Computed values

- CsNiUTe3 (Cmcm): r²SCAN+rVV10 net magnetization 0.00 Bohr magnetons per atom
- C26H40P2 (P-1): r²SCAN+rVV10 me* (4° from [100]) 2.3 m_0, electron effective mass m* along a direction tilted 5° from the reciprocal axis b* 3.9 m_0
- Ba2Pd6AgSb (C2/m): DFT-r2SCAN principal component of the electric field gradient at the barium site -1.45 ×10²¹ V/m², EFG asymmetry (Ba) 0.68, magnitude of CQ(Ba) 8.28 MHz, highest pure quadrupole resonance frequency of barium 4.45 MHz, principal component of the electric field gradient at the silver site -16.1 ×10²¹ V/m², EFG asymmetry (Ag) 0.31
- V2Ti2O7 (P-1), (010) surface plane, t_film = 15.0 Å: DFT-r2SCAN E_vac − E_CBM 5.21 eV
- Ag2CuPSe4 (I-4), n-type conduction: r²SCAN+SOC (remark: The undoped crystal's own electrons and holes change the coefficient by 10 μV/K or more up to 10¹⁸ per cm³ at 900 K, and the second set's often at heavier doping and lower temperature too. Those values hang on the gap, and on giving electrons and holes the same relaxation time. r2SCAN usually makes a gap too narrow. HSE06 gives these bands a gap of 1.22 eV) maximum PF/τ at room temperature 3.4 ×10¹⁰ W/(m K² s), maximum PF/τ at 600 K 12 ×10¹⁰ W/(m K² s), maximum PF/τ at 900 K 23 ×10¹⁰ W/(m K² s)
- SnO2 (110) (P42/mnm)/SrNiF6 (10-10) (R-3m) interface: r²SCAN+rVV10 with HSE06 band edges hole barrier from the film into the substrate 2.27 eV, electron barrier from the substrate into the film 1.29 eV
- SrTiO3 (100) (Pm-3m)/Sr3Ti2O7 (001) (I4/mmm) junction: r²SCAN+rVV10 work of interfacial separation 2.91 J m-2, shortest interatomic distance across the interface 1.95 Å, interfacial dipole energy 2.59 eV
- Na2InPuI6 (R3): r²SCAN+U formation energy from the elements -1.27 eV per atom
- LiAlGe (F-43m): DFT-PBEsol atomic volume 17.6 Å^3/atom [experiment: volume 17.81 Å³/atom (293 K, diffraction)]
- BaCaPd4In2 (P-6m2): DFT-r2SCAN In 5p electron count per atom (filled states) 2.2, mean energy of the filled indium 5p states measured from the Fermi level -2.65 eV
- Ir3Te8 (R-3): r²SCAN+rVV10 CIELAB lightness 74, a* coordinate in CIELAB color space 1, CIELAB b* (+ yellow, − blue) -1, CIELAB chroma C* 2
- Sr3CaH6F2 (Pm): DFT-HSE06 computed minimum vertical gap between the valence and conduction bands 5.24 eV, computed electronic band gap Eg with SOC included 4.63 eV
- Ti2C (P-3m1): revTPSS N(E) within ~0.2 eV of EF 0.765 states/eV per atom, average electron speed at the Fermi level 2.478 10⁵ m/s
- MgZnCo4S8 (F-43m): DFT-HSE06 electronic part of the relative permittivity (εel) 8.79, optical index n 2.97, birefringence 0.000, normal-incidence reflectivity from ε∞ 0.246, electronic polarizability volume 39.0 Å³ per formula unit
- BaVI4 (P2/m): DFT-PBEsol maximum local spin moment 2.692 μB
- Ni2Sc2O7 (Fd-3m), Sc_i defect: DFT-HSE06 (+3/+2) thermodynamic transition level above the valence band edge 1.14 eV, (+3/+2) thermodynamic transition level below the conduction band edge 0.86 eV
- Kr (Im-3m), under an applied pressure of 2 GPa: optB86b-vdW computed energy gap 7.35 eV [experiment: Kr (solid, Fm-3m) at ambient pressure: band gap 11.7 eV]
- YPd2Ga (Pnma): DFT-r2SCAN average phonon frequency of the Y atoms 122 cm⁻¹, average phonon frequency of the Pd atoms 117 cm⁻¹, average phonon frequency of the Ga atoms 173 cm⁻¹
- amorphous Ge28Te62Se10: r²SCAN+rVV10 (remark: a learned potential made the glass) specific heat capacity in the harmonic approximation at 100 K 0.182 J g⁻¹ K⁻¹, specific heat capacity in the harmonic approximation at 150 K 0.205 J g⁻¹ K⁻¹, specific heat capacity in the harmonic approximation at 200 K 0.216 J g⁻¹ K⁻¹, specific heat capacity in the harmonic approximation at 250 K 0.222 J g⁻¹ K⁻¹, specific heat capacity in the harmonic approximation at room temperature 0.225 J g⁻¹ K⁻¹, specific heat capacity in the harmonic approximation at 400 K 0.228 J g⁻¹ K⁻¹
- Cu3O2(BO3) (P21/c): DFT-r2SCAN maximum local spin magnetic moment μ_spin within a sphere 0.59 μB, average spin splitting within 1 eV below the valence band maximum 0.028 eV, mean spin splitting ⟨ΔEs⟩ of the empty bands (lowest 1 eV) 0.017 eV, ΔE (lowest non-altermagnetic order minus lowest altermagnetic order) 2.3 meV per magnetic atom
- YTi2Si4 (Immm): DFT-r2SCAN volume-specific absorption cross-section σ_abs/V of a small sphere in H₂O (400–700 nm) 15 μm²/μm³, volume-specific absorption cross-section σ_abs/V of a small sphere in H₂O (700–1350 nm) 4.8 μm²/μm³
- CoF2 (Pa-3): DFT-r2SCAN atomic volume 10.6 Å^3/atom [experiment: CoF2 (P42/mnm): volume 11.69 Å³/atom (diffraction)]
- TiOS (P21/m): r²SCAN+SOC magnitude of the valence-band spin splitting 0.00 meV, spin-splitting coefficient αVB 0.00 eV Å, CB spin splitting 0.00 meV, coefficient α of the linear-in-k spin splitting in the conduction band 0.00 eV Å
- KLiS (P4/nmm): DFT-PBEsol unit-cell parameter a 4.272 Å, unit cell dimension c 6.911 Å, theoretical density 2.057 g/cm³, average nearest-neighbour interatomic distance 2.727 Å, mean bond length at the S site for 4-fold coordination 2.502 Å [experiment: a = 4.318, c = 6.962 Å (anti-PbFCl)]
- Ca3MnO4 (C2/m): r²SCAN+U Mn 3d electron count per atom (filled states) 5.2, occupied Mn 3d band centre relative to the VBM -2.52 eV, O 2p electron count per atom (filled states) 5.4, occupied O 2p band centre relative to the VBM -2.33 eV
- Ca17HgSb6(BO3)6 (P31m): r²SCANh formation energy from the elements -2.55 eV per atom
- SrYAgS3 (Pnma): r²SCAN shifted to the HSE06 gap static refractive index n(0) 2.40, electronic part of the relative permittivity (εel) 5.76, n(589 nm) 2.54, birefringence Δn at long wavelengths 0.047, double refraction for 589 nm light 0.054, photon energy at which the direct absorption coefficient reaches 1 μm⁻¹ 3.02 eV
- CsAuTe3 (C2/c): r²SCAN+rVV10 electron effective mass 0.54 m_0
- Pt(Te0.24Se0.76)2 (P-3m1), randomly mixed alloy: r²SCAN+rVV10 atomic volume 22.1 Å^3/atom
- Nb2Fe3Pt (P63/mmc): DFT-r2SCAN plasma frequency 2.46 eV, RMS Fermi velocity 1.74 ×10⁵ m/s, ρ0λ product 15.6 ×10⁻¹⁶ Ω m², smallest principal plasma frequency 1.78 eV, maximum plasma energy ħω_p 2.74 eV, ρλ along the most favorable axis 12.9 ×10⁻¹⁶ Ω m²
- LaPbO2Cl (P21/m), (001) surface plane, t_film = 15.8 Å: DFT-r2SCAN E_vac − E_CBM 1.89 eV
- ordered SnS1.5Se0.5 (Cm), nanosheet, 1-layer: PET-MAD-S 1.6+D3(BJ) (machine-learned potential) cleavage energy 0.30 J m-2